Na₃BiCl₆ [R3̄] / r2SCAN+rVV10 / theoretical least direct gap 4.62 eV / theoretical band gap with spin-orbit coupling 3.30 eV
CaCu₂S₂ [P3̄m1], H interstitial (Hᵢ), at the chemical potential limit most favorable to the defect / r2SCAN with HSE06 band edges / formation energy with Fermi level at valence band top (charge +1) 1.26 eV / formation energy with Fermi level at valence band top (charge 0) 2.21 eV / formation energy with Fermi level at valence band top (charge -1) 3.40 eV
Cd4BeTe5 [I-4], electrons / HSE06 + spin-orbit coupling / Seebeck coefficient at 900 K (doping 1e+18 per cm³) -374 μV/K / Seebeck coefficient at 900 K (doping 1e+19 per cm³) -190 μV/K / Seebeck coefficient at 900 K (doping 1e+20 per cm³) -74 μV/K
Sr₆Sb₂AsSe [P2₁/c] / r2SCAN+rVV10 / magnetisation 0.031 T / spin polarisation at Fermi level 95 %
Na₂SbBr₅ [P1̄] / DD-RSH-CAM with spin-orbit coupling / theoretical excess of the least direct gap over the band gap by DD-RSH-CAM 0.00 eV
rock salt RbBr / r2SCAN+rVV10 / bulk modulus 16 GPa; vs lab value: bulk modulus = 13.8 GPa
Ti₃V₂Al₃ [Immm] / DFT (r2SCAN) / mean Bader charge (Ti) 0.81 e / mean Bader charge (V) -0.04 e / mean Bader charge (Al) -0.78 e
hexagonal WB₂ (0001) deposited on orthorhombic Ge₂ON₂ (010) / r2SCAN+rVV10 with HSE06 band edges (remark: this method failed a lab check: a barrier's change between two metals on one substrate) / electron barrier 1.84 eV / hole barrier 2.62 eV
K4Ce3AgS8 [R-3m] / r2SCAN+rVV10 / plasma frequency 0.13 eV / rms Fermi velocity 0.11 ×10⁵ m/s / resistivity times mean free path 382 ×10⁻¹⁶ Ω m² / lowest plasma frequency 0.02 eV / highest plasma frequency 0.16 eV / resistivity times mean free path along best axis 258 ×10⁻¹⁶ Ω m²
Pd₂Pt₄Au [C2/m] / DFT (r2SCAN) / field gradient Vzz (Pd) 1.23 ×10²¹ V/m² / quadrupole coupling size (Pd) 19.6 MHz / highest NQR line (Pd) 5.84 MHz
monoclinic CaGa₄O₇ (201̄)/hexagonal BaAgP (0001) heterojunction / r2SCAN+rVV10 with HSE06 band edges / valence offset (film less substrate) -4.18 eV / conduction offset (film less substrate) -0.43 eV
KHC3O2 [P21/c] / DFT (r2SCAN) / distance to the next valence band 0.00 eV